Computed values

We ran SevenNet-0 (machine-learned potential) on MgMnGe [P4/nmm] and found that its V/N is 16.2 A^3/atom. In experiments on MgMnGe (P4/nmm), the volume is 17.21 Å³/atom (diffraction).
We ran r²SCAN on NaBF4 [I-4] and found that its V/N is 12.2 A^3/atom. Experimentally, NaBF4 (Cmcm) has a volume of 12.11 Å³/atom (diffraction).
We ran r²SCAN on MgPdAu [Cmcm] and found that its V/N is 16.4 A^3/atom.
When orthorhombic Pd₄₈Zn₆As [Pmm2, #25] is calculated with r²SCAN, the V/N is 15.0 A^3/atom.